| formula | symmetry | system | theory | remark | result | experiment |
|---|---|---|---|---|---|---|
| tetragonal LaRh2Si2 | No. 129 | - | DFT (r2SCAN) | - | absorption of a small sphere in water (400 to 700 nm) 20 μm²/μm³; absorption of a small sphere in water (700 to 1350 nm) 6.4 μm²/μm³ | - |
| cubic Y6LuScO2 | No. 225 | - | DFT (PBEsol) | - | energy of formation -1.17 eV per atom | - |
| tetragonal Bi2ScO4Cl | No. 123 | - | DFT (r2SCAN) | - | energy of formation -2.13 eV per atom | - |
| hexagonal Ba3SnO | No. 194 | - | r2SCAN+rVV10 | - | volume 32.2 Å³ per atom | Ba3SnO (Pm-3m): volume 32.34 Å³/atom (diffraction) |
| monoclinic PdPaBr6 | No. 12 | - | r2SCAN+rVV10 shifted to the HSE06 gap | - | onset of direct absorption at 10 per μm 1.94 eV; efficiency of an ideal solar cell 0.5 μm thick by direct absorption 22.7 % | - |
| trigonal KUVCl6 | No. 163 | - | r2SCAN+U+rVV10 | - | distance to the next valence band of its spin 0.00 eV | - |
| GdVF6 | Fm-3m | - | hybrid DFT (HSE06) | - | sizes of the largest moments within atomic spheres (Gd) 6.85 μB; sizes of the largest moments within atomic spheres (V) 1.55 μB | - |
| Cs2KRbMg2Cd2Sb4 | Fmm2 | +1.2% uniaxial strain along [100] | LAK | - | mean electron mass 0.18 electron masses | - |
| tetragonal CrAl3 | No. 139 | - | DFT (r2SCAN) | metallic, and in good metals electrons carry most of the heat | bulk over shear modulus 1.13; longitudinal sound speed 7.68 km/s; transverse sound speed 4.90 km/s; mean sound speed 5.38 km/s; Debye temperature 654 K; minimum lattice thermal conductivity 1.6 W/(m K) | - |
| orthorhombic NiFe2SiO6 | No. 33 | - | r2SCAN+U | - | density 4.71 g/cm³; energy above competing phases 66 meV/atom | - |
| trigonal NbTi2O6 | No. 149 | - | SevenNet-l3i5 (machine-learned potential) | without LO-TO splitting | top optical phonon 608 cm⁻¹ | - |
| rhombohedral Ag4CuCl5 | No. 160 | - | MACE-MPA-0 (machine-learned potential) | - | lowest optical phonon at the zone centre (negative if imaginary) 11.59 cm⁻¹ | - |
| monoclinic SbSe2 | No. 12 | - | PBEsol, with the gap widened to HSE06's | - | electronic permittivity with the gap widened to HSE06's 14.6; static permittivity with the gap widened to HSE06's 77.5 | - |
| cubic TaIr2 | No. 227 | - | DFT (PBEsol) | - | volume 15.7 Å³ per atom | - |
| tetragonal Ta2MoFe | No. 123 | - | r2SCAN with spin–orbit coupling | - | magnetic anisotropy constant 4.36 MJ/m³; magnetic anisotropy energy 1.7 meV per magnetic atom | - |
| GaS | R-3m | Ru substituting for S, 1 in 14 | rMS-RPBEl | - | net spin moment of the cell 2 μB; largest spin moment on one atom 1.566 μB | - |